Simulation summary

## monoclinic SrCaN4 (space group C2), at p = 2 GPa
HSE06 results
computed E_gap: 0.00 eV

## cubic NbRhGe (space group F-43m), vacancy on the Rh sublattice (VRh), defect formation energy minimized over growth conditions
r2SCAN with HSE06 band edges results
formation energy ΔEf with the Fermi level at the center of the bandgap: 1.87 eV

## ScNiNSe (space group P4/mmm)
r2SCAN results
remark: doubtful: a missing or small moment may come from starting with too little spin, or none
density of states within about 0.4 eV of the Fermi energy: 0.456 states/eV per atom

## monoclinic Nb2Fe3Pt4 (space group C2/m)
r2SCAN results
Nb 4d partial density of states at the Fermi level per eV per Nb atom: 0.78
Fe 3d partial density of states at the Fermi level per eV per Fe atom: 0.70
Pt 5d partial density of states at the Fermi level per eV per Pt atom: 0.26

## rhombohedral LaAgSeTe (space group R-3m)
SevenNet-l3i5 (machine-learned potential) results
remark: without LO-TO splitting
top zone-centre optical mode: 159 cm^-1

## tetragonal ZrNi2Pt (space group I-4m2)
r2SCAN results
4d-projected electron count per Zr site in the occupied bands: 3.2
barycentre of the filled part of the Zr 4d band referenced to the Fermi energy: -2.96 eV
3d-projected electron count per Ni site in the occupied bands: 8.9
barycentre of the filled part of the Ni 3d band referenced to the Fermi energy: -1.55 eV
5d-projected electron count per Pt site in the occupied bands: 8.9
barycentre of the filled part of the Pt 5d band referenced to the Fermi energy: -3.76 eV

## α-Zn2P2O7
r2SCAN results
atomic volume: 11.1 A^3/atom
observed: volume 11.02 Å³/atom (350 K, diffraction)

## Sr2DySbO6 (space group P21/c)
r2SCAN shifted to the HSE06 gap results
long-wavelength limit of the optical refractive index n∞: 1.87
optical permittivity ε_opt: 3.51
n(589 nm): 1.90
long-wavelength refractive-index anisotropy: 0.010
birefringence at a wavelength of 589 nm: 0.010
Abbe number Vd: 48

## Ti3S4Te2 (space group P-3m1)
PET-MAD-S 1.6 (machine-learned potential) results
remark: doubtful: it includes the strain energy of another functional's geometry
ΔHf: -1.31 eV per atom

## SrCaAuAg, slab model of the (110) surface, t ≈ 8 Å, outermost Ag atoms replaced with Zn
rev-vdW-DF2 results
E_vac − EF: 3.00 eV

## Mo2(PO4)3 (space group P-1)
HSE06 results
max abs(m) in Mo atomic spheres: 1.10 μ_B

## PtCoO2 (space group R-3m), -2% uniaxial strain along [1-100]
r2SCAN results
density of states within about 0.2 eV of the Fermi energy: 0.121 states/eV per atom
strain energy per atom: 3.812 meV/atom
uniaxial stress σ (positive in tension): -6.132 GPa